YNbO4 (C2/m) by DFT-r2SCAN → m_e* along b 0.81 m₀, electron effective mass at 19° from [101] 1.5 m₀, electron effective mass at 17° from [10−1] 2.8 m₀
rhombohedral ordered Mg0.2Cd0.4Zn0.4O (R3m), (10-10) in-plane biaxial strain of +2%, no out-of-plane cell relaxation by DFT-HSE06 → lowest ω_opt(Γ) (< 0 if imaginary) 42.12 cm^-1
NiZn2In (Cmcm) by DFT-r2SCAN → ΔE_f -0.10 eV/atom
tetragonal LaSnOTe2 (P4/nmm) by r2SCAN+rVV10 → 5p-projected electron count per Te site in the occupied bands 4.4, occupied Te 5p band centre relative to E_F -2.11 eV
monoclinic La-Pd-Ga compound La4PdGa (C2/c) by DFT-r2SCAN → Im ε_inter at ħω = 0.5 eV 89, Im ε_inter at ħω = 0.75 eV 65, Im ε_inter at ħω = 1 eV 49, Im ε_inter at ħω = 1.25 eV 38, Im ε_inter at ħω = 1.5 eV 32, Im ε_inter at ħω = 2 eV 22
cubic CdMn7O12 by r2SCAN+U → volume 10.1 Å³ per atom
trigonal lanthanum gallium germanide LaGaGe (P3m1) by DFT-r2SCAN → ε′(633 nm) 7.4, optical dielectric constant (imaginary part, 633 nm) 18
ScRh2IrB (P4/mmm) by DFT-r2SCAN → average atomic basin volume of scandium from Bader analysis 10.0 Å³, average atomic basin volume of rhodium from Bader analysis 16.9 Å³, average atomic basin volume of iridium from Bader analysis 19.4 Å³, average atomic basin volume of boron from Bader analysis 5.7 Å³
cubic Hf-Pd compound HfPd3 (Pm-3m) by DFT-r2SCAN → K_0 197 GPa
TaNbMo (I4mm) by DFT-r2SCAN → reflectivity for light of wavelength 450 nm 56 %, reflectivity for light of wavelength 550 nm 55 %, reflectivity for light of wavelength 633 nm 58 %, reflectivity for light of wavelength 650 nm 58 %
monoclinic cesium sodium molybdenum sulfide CsNaMoS4 (P21/m) by r2SCAN+rVV10 → b-axis hole mass m_h,b 0.67 m₀, hole mass along the a-axis 2.6 m₀, hole effective mass m_h* normal to the (001) plane 43 m₀
monoclinic Sc4BiAsSe2 (P2/m) by DFT-r2SCAN → mean imaginary part of the interband dielectric function from 800 to 2500 nm 8.3
orthorhombic Ni-Ir-Ga compound NiIr6Ga5 (Immm) by DFT-r2SCAN → volume 13.6 Å³ per atom
Tl2Sr3Cl8 (C2/m) by r2SCAN+rVV10 → volume 35.1 Å³ per atom
InSbSe3 (Cmc21), sheet, 2 layers by DFT (LDA) → theoretical E_g 0.34 eV [observed: bulk InSbSe3 (Pnma): band gap = 0.92 eV (optical measurement)]
tetragonal sodium zinc arsenide NaZnAs (P4/nmm) by DFT-r2SCAN → electronic dielectric constant 9.25, ionic dielectric constant 8.11, RI 3.04, Δn 0.551, R (below E_g) 0.255, electronic dipole polarizability 10.6 Å³ per formula unit
Ag3Y6Al2In (Immm) by rev-vdW-DF2 (remark: doubtful: it includes the strain energy of another functional's geometry) → ΔE_f -0.41 eV/atom
orthorhombic sodium palladium selenide Na2PdSe2 (Immm) by r2SCAN shifted to the HSE06 gap → zero-frequency electronic refractive index 2.68, electronic dielectric constant 7.20, 589 nm refractive index 3.49, Δn(λ → ∞) 0.957, birefringence value (Δn) at λ = 589 nm 2.011, photon energy at which the direct absorption coefficient reaches 1 μm⁻¹ 1.98 eV
C4H6O6 (P21) by r2SCAN+rVV10 → average QTAIM charge of C 1.13 e, average QTAIM charge of H 0.47 e, average QTAIM charge of O -1.22 e
cubic Y2O3, Zr at the Y position complexed with Zr at the Y position (Zr_Y–Zr_Y) by DFT-r2SCAN → E_bind (positive = bound) for Zr_Y[+] + Zr_Y[+] -> (Zr_Y–Zr_Y)[2+] -0.30 eV, E_bind (positive = bound) for Zr_Y[0] + Zr_Y[0] -> (Zr_Y–Zr_Y)[0] 0.21 eV, E_bind (positive = bound) for Zr_Y[−] + Zr_Y[0] -> (Zr_Y–Zr_Y)[−] 0.18 eV, E_bind (positive = bound) for Zr_Y[−] + Zr_Y[−] -> (Zr_Y–Zr_Y)[2−] -0.03 eV
cubic ZrC(100) deposited on cubic InP(110) by r2SCAN+rVV10 → d_min (film–substrate) 1.85 Å, potential step due to the interface dipole -0.00421 eV
Sc4GaN5 (I-4m2), on the lattice of In4GaN5 by DFT-HSE06 → theoretical lowest direct band-gap energy E_dir 3.433 eV
Mg2Y (I4/mmm) by DFT (LDA) → volume 24.3 Å³ per atom [observed: Mg2Y (P63/mmc): volume = 25.47 Å³/atom (diffraction)]
tetragonal cesium magnesium chloride Cs3Mg2Cl7 (I4/mmm), T/K = 300 by r2SCAN+rVV10 → cubic-to-harmonic force ratio in percent at classical thermal displacements 24, percent 4-phonon contribution to τ⁻¹ of heat-carrying phonons 11, Wigner coherence term as a percentage of total κ_L 17
monoclinic silver manganese chromium selenide Ag2MnCr2Se6 (C2/m), (010) surface, terminated by CrSe2 over Ag, from the bulk band edges by DFT-HSE06 → valence band maximum below the vacuum level 5.30 eV
cubic Mg-Zr-Ir-In compound MgZrIrIn (F-43m) by DFT (LDA) → single-crystal elastic constant C44 104.7 GPa, Poisson's ratio (Hill) 0.336, speed of sound (longitudinal, polycrystalline) 4.776 km/s, aggregate shear-wave velocity V_S 2.372 km/s, Debye temperature from elastic constants 306.9 K
tetragonal Sr-Ni-Bi compound Sr4Ni3Bi8 (P-4m2) by r2SCAN+rVV10 → 3d-projected electron count per Ni site in the occupied bands 9.0, occupied Ni 3d band centre relative to E_F -1.73 eV, 6s-projected electron count per Bi site in the occupied bands 1.8, occupied Bi 6s band centre relative to E_F -10.83 eV, 6p-projected electron count per Bi site in the occupied bands 3.8, occupied Bi 6p band centre relative to E_F -2.35 eV
triclinic Cu2MnAsO6 (P1) by r2SCAN+U → Mn-site V_zz -1.20 ×10²¹ V/m², manganese electric field gradient (EFG) asymmetry parameter 0.97, magnitude of C_Q(Mn) 9.55 MHz, highest ν_NQR(Mn) 2.54 MHz, As-site V_zz 3.38 ×10²¹ V/m², arsenic electric field gradient (EFG) asymmetry parameter 0.57
rock-salt CdS (Fm-3m), +1% uniaxial strain along [110], other dimensions held by N12 → E_strain 0.405 meV/atom, applied uniaxial stress (σ > 0 for tension) 1.215 GPa
Y2Pt4Zn3 (Cmce) by DFT-r2SCAN → shortest Pt–Zn bond length 2.50 Å, shortest Y–Pt bond length 2.99 Å
monoclinic lithium lanthanum scandium telluride Li2LaScTe4 (P2/m) by DFT-PBEsol (remark: doubtful) → effective mass of electrons 0.43 m₀
trigonal lanthanum aluminum germanide LaAl2Ge2 (P-3m1), Zn at the Al position (Zn_Al), sublattice concentration 1/12 by DFT-r2SCAN → unit cell dimension a 4.263 Å, unit-cell edge length c 7.096 Å, doped-site bond distance d_avg, averaged over the 4 nearest neighbours 2.577 Å, volume change per atom -0.160 %